According to PBEsol+DMFT, Sc3TiN2 (P63/mmc) (at 6 GPa) has an electronic heat capacity coefficient γ of 9.984 mJ/(mol K²).
According to r²SCAN, Fe7Co4Ga (P-1) has an energy above hull of 53 meV/atom, a cohesive energy of 4.67 eV/atom, a states at Fermi level of 0.42 per eV per atom, an unenhanced Sommerfeld coefficient of 11.9 mJ/(mol K²) and a density of 8.27 g/cm³.
At the r²SCAN level, La2Ag2Al3 (Cmcm) shows an energy above hull of 81 meV/atom, a cohesive energy of 3.85 eV/atom, a states at Fermi level of 0.71 per eV per atom, an unenhanced Sommerfeld coefficient of 11.62 mJ/(mol K²) and a density of 5.76 g/cm³.
According to PBEsol+DMFT at 600 K with a fixed double counting, Ti3Si (P42/n) (double counting: fixed, bands: pbesol, kelvin: 600) has a magnetic ions' share of the states at the poorer edge of the gap by DMFT, taken as 0 if there is no gap or a wide band sets it of 0.00 % and an electronic heat capacity coefficient by DMFT of 12.8 mJ/(mol K²).
According to r²SCAN, TiRuRhAl (F-43m) has an isochoric heat capacity (50 K) of 10.8 J/(mol K), an isochoric heat capacity (100 K) of 43.6 J/(mol K), an isochoric heat capacity (200 K) of 78.0 J/(mol K), an isochoric heat capacity (298 K) of 88.8 J/(mol K), an isochoric heat capacity (600 K) of 96.8 J/(mol K) and an isochoric heat capacity (1000 K) of 98.8 J/(mol K).
At the r²SCAN level, BiGaTeO6 (P312) shows an isochoric heat capacity (50 K) of 31.5 J/(mol K), an isochoric heat capacity (100 K) of 71.1 J/(mol K), an isochoric heat capacity (200 K) of 133.2 J/(mol K), an isochoric heat capacity (298 K) of 169.2 J/(mol K), an isochoric heat capacity (600 K) of 207.0 J/(mol K) and an isochoric heat capacity (1000 K) of 217.8 J/(mol K).
According to r²SCAN, calcium metatantalate (CaTa2O6) (C2/m) has an isochoric heat capacity (50 K) of 27.0 J/(mol K), an isochoric heat capacity (100 K) of 75.6 J/(mol K), an isochoric heat capacity (200 K) of 136.8 J/(mol K), an isochoric heat capacity (298 K) of 169.2 J/(mol K), an isochoric heat capacity (600 K) of 206.1 J/(mol K) and an isochoric heat capacity (1000 K) of 216.9 J/(mol K).
According to r²SCAN+U, Mg2NiO4 (Imma) has an isochoric heat capacity (50 K) of 6.3 J/(mol K), an isochoric heat capacity (100 K) of 29.4 J/(mol K), an isochoric heat capacity (200 K) of 86.8 J/(mol K), an isochoric heat capacity (298 K) of 121.8 J/(mol K), an isochoric heat capacity (600 K) of 158.2 J/(mol K) and an isochoric heat capacity (1000 K) of 168.7 J/(mol K).
According to r²SCAN, Y3Pd5 (P-62m) has an energy above hull of 25 meV/atom, a cohesive energy of 5.01 eV/atom, a states at Fermi level of 0.49 per eV per atom, an unenhanced Sommerfeld coefficient of 9.12 mJ/(mol K²) and a density of 8.23 g/cm³.
According to r²SCAN, SrCa2YPt (P4/mmm) has an energy above hull of 84 meV/atom, a cohesive energy of 3.63 eV/atom, a states at Fermi level of 0.59 per eV per atom, an unenhanced Sommerfeld coefficient of 6.95 mJ/(mol K²), a density of 4.13 g/cm³ and a formation energy with spin-orbit coupling of -0.459 eV/atom.
At the r²SCAN+rVV10 level, Rb2MgTe2 (Ibam) shows a vibrational entropy (50 K) of 55.5 J/(mol K), a vibrational entropy (100 K) of 116.0 J/(mol K), a vibrational entropy (200 K) of 192.5 J/(mol K), a vibrational entropy (298 K) of 240.0 J/(mol K), a vibrational entropy (600 K) of 325.5 J/(mol K) and a vibrational entropy (1000 K) of 389.0 J/(mol K).
At the Eliashberg theory (on r²SCAN's linear response, with PBEsol's spin-orbit correction) level, A15 Ta3Sb shows a Sommerfeld coefficient γ in r2SCAN, with any correction for spin-orbit coupling of 3.13 mJ/(mol K²), a superconducting temperature by anisotropic Eliashberg theory in r2SCAN, with any correction for spin-orbit coupling of 0.0 K, an electron-phonon coupling λ of 0.33, a superconducting temperature by isotropic Eliashberg theory of 0.0 K, a product of λ and the phonons' mean square energy in r2SCAN, with any correction for spin-orbit coupling of 87 meV² and a logarithmic mean energy of the phonons that couple in r2SCAN, with any correction for spin-orbit coupling of 14.5 meV. In experiments on it, the Sommerfeld coefficient is 4.28 mJ/(mol K²) (in a somewhat non-stoichiometric sample, from the heat capacity, on a sintered polycrystal) and the superconducting temperature is 0.72 K (A15).
According to PBEsol+DMFT, Co2Ni3Ag (P4/mmm) (-1.5% biaxial strain in the (001) plane) has an electronic heat capacity coefficient γ of 147.48 mJ/(mol K²).
According to PBEsol+DMFT at 600 K with a fixed double counting, Sc5Ni2Sb (I4/mcm) has a magnetic ions' share of the states at the poorer edge of the gap by DMFT, taken as 0 if there is no gap or a wide band sets it of 0.00 % and an electronic heat capacity coefficient by DMFT of 20.24 mJ/(mol K²).
According to PBEsol+DMFT, Cu4Pd2Co8NiPt (I4/mmm) has an electronic heat capacity coefficient γ of 335.5 mJ/(mol K²).
According to r²SCAN, Sc3Zr3RhTe2 (P-62m) has an energy above hull of 68 meV/atom, a cohesive energy of 5.12 eV/atom, a states at Fermi level of 0.83 per eV per atom, an unenhanced Sommerfeld coefficient of 17.55 mJ/(mol K²), a density of 6.60 g/cm³ and a formation energy with spin-orbit coupling of -0.762 eV/atom.
At the r²SCAN+rVV10 level, Cd(CH4N2S)2(SCN)2 (P-1) shows an isochoric heat capacity (50 K) of 90 J/(mol K), an isochoric heat capacity (100 K) of 161 J/(mol K), an isochoric heat capacity (200 K) of 246 J/(mol K), an isochoric heat capacity (298 K) of 306 J/(mol K), an isochoric heat capacity (600 K) of 407 J/(mol K) and an isochoric heat capacity (1000 K) of 472 J/(mol K).
According to r²SCAN, Ba2RuIr3O12 (Cm) has an energy above hull of 54 meV/atom, a cohesive energy of 5.09 eV/atom, a states at Fermi level of 0.25 per eV per atom, an unenhanced Sommerfeld coefficient of 10.8 mJ/(mol K²), a density of 7.49 g/cm³ and a formation energy with spin-orbit coupling of -1.454 eV/atom.
At the r²SCAN+rVV10 level, amorphous Si0.58B0.42OxNy (N/(N+O) = 0.36) (remark: a learned potential made the glass) shows a vibrational entropy at 300 K of 1.42 k_B per atom and a zero-point energy of 118 meV/atom.
According to r²SCAN, YHf2F11 (Ibam) has an isochoric heat capacity (50 K) of 59 J/(mol K), an isochoric heat capacity (100 K) of 146 J/(mol K), an isochoric heat capacity (200 K) of 249 J/(mol K), an isochoric heat capacity (298 K) of 293 J/(mol K), an isochoric heat capacity (600 K) of 333 J/(mol K) and an isochoric heat capacity (1000 K) of 343 J/(mol K).
According to r²SCAN, Ba3In4Ge4 (Immm) has an energy above hull of 119 meV/atom, a cohesive energy of 3.30 eV/atom, a states at Fermi level of 0.28 per eV per atom, an unenhanced Sommerfeld coefficient of 7.3 mJ/(mol K²) and a density of 6.09 g/cm³.
At the r²SCAN+rVV10 level, Nb2PtSe4S2 (C2/m) shows an energy above hull of 30 meV/atom, a cohesive energy of 4.94 eV/atom, a states at Fermi level of 0.16 per eV per atom, an unenhanced Sommerfeld coefficient of 3.42 mJ/(mol K²), a density of 6.54 g/cm³ and a formation energy with spin-orbit coupling of -0.863 eV/atom.
At the r²SCAN level, BaCuIn (Pnma) shows an energy above hull of 110 meV/atom, a cohesive energy of 3.05 eV/atom, a states at Fermi level of 0.19 per eV per atom, an unenhanced Sommerfeld coefficient of 1.38 mJ/(mol K²) and a density of 6.50 g/cm³.
According to r²SCAN, Cu3Nb2O8 (P-1) has an isochoric heat capacity (50 K) of 36 J/(mol K), an isochoric heat capacity (100 K) of 104 J/(mol K), an isochoric heat capacity (200 K) of 199 J/(mol K), an isochoric heat capacity (298 K) of 250 J/(mol K), an isochoric heat capacity (600 K) of 300 J/(mol K) and an isochoric heat capacity (1000 K) of 316 J/(mol K).